Q: What does r²SCAN+rVV10 shifted to the HSE06 gap give for Cs$_{3}$ZnBr$_{5}$ in I4/mcm, no. 140?
A: The long-wavelength index of refraction is 1.73, the electronic part of the relative permittivity (ε$_{el}$) is 2.99, the 589 nm refractive index is 1.76, the Δn (long-wavelength limit) is 0.000, the optical anisotropy Δn (589 nm) is 0.000 and the Abbe's number is 36.
Experimentally, it has a refractive index of 1.682 (at 589 nm, least principal value).

Task: estimate the r²SCAN+U shifted to the HSE06 gap result for HfV3O9 in Cc.
Answer: long-wavelength index of refraction 2.07, electronic part of the relative permittivity (ε$_{el}$) 4.27, 589 nm refractive index 2.50, Δn (long-wavelength limit) 0.102, optical anisotropy Δn (589 nm) 0.529 and direct optical absorption onset E$_{onset}$ at 1 μm⁻¹ 2.10 eV

Task: estimate the r²SCAN shifted to the HSE06 gap with spin–orbit coupling result for Na$_{2}$AcNpO$_{6}$ in P2$_{1}$/c, no. 14.
Answer: long-wavelength index of refraction 2.01, electronic part of the relative permittivity (ε$_{el}$) 4.03, 589 nm refractive index 2.08, Δn (long-wavelength limit) 0.013, optical anisotropy Δn (589 nm) 0.013 and direct optical absorption onset E$_{onset}$ at 1 μm⁻¹ 2.78 eV

Q: What does r²SCAN+U shifted to the HSE06 gap give for Sr$_{3}$Mn$_{2}$O$_{8}$ in R$\bar{3}$m, no. 166?
A: The long-wavelength index of refraction is 2.01, the electronic part of the relative permittivity (ε$_{el}$) is 4.04, the 589 nm refractive index is 2.07, the Δn (long-wavelength limit) is 0.028, the optical anisotropy Δn (589 nm) is 0.031 and the Abbe's number is 21.

Q: What does r²SCAN+rVV10 shifted to the HSE06 gap give for C$_{17}$H$_{14}$FIO$_{2}$S in P$\bar{1}$, no. 2?
A: The long-wavelength index of refraction is 1.89, the electronic part of the relative permittivity (ε$_{el}$) is 3.57, the 589 nm refractive index is 1.98, the Δn (long-wavelength limit) is 0.516, the optical anisotropy Δn (589 nm) is 0.653 and the Abbe's number is 12.

Q: What does r²SCAN+U+rVV10 shifted to the HSE06 gap give for C$_{12}$H$_{20}$CoN$_{2}$O$_{12}$ in P$\bar{1}$, no. 2?
A: The long-wavelength index of refraction is 1.76, the electronic part of the relative permittivity (ε$_{el}$) is 3.09, the 589 nm refractive index is 1.82, the Δn (long-wavelength limit) is 0.491, the optical anisotropy Δn (589 nm) is 0.594 and the Abbe's number is 15.

Task: estimate the r²SCAN shifted to the HSE06 gap result for Li$_{2}$MgBr$_{4}$ in Cmmm, no. 65.
Answer: long-wavelength index of refraction 1.81, electronic part of the relative permittivity (ε$_{el}$) 3.28, 589 nm refractive index 1.84, Δn (long-wavelength limit) 0.010, optical anisotropy Δn (589 nm) 0.011 and Abbe's number 38

Q: What does r²SCAN+rVV10 shifted to the HSE06 gap give for C$_{15}$H$_{11}$Br$_{2}$N$_{3}$Zn in C2/c, no. 15?
A: The long-wavelength index of refraction is 1.90, the electronic part of the relative permittivity (ε$_{el}$) is 3.60, the 589 nm refractive index is 1.97, the Δn (long-wavelength limit) is 0.415, the optical anisotropy Δn (589 nm) is 0.493 and the Abbe's number is 15.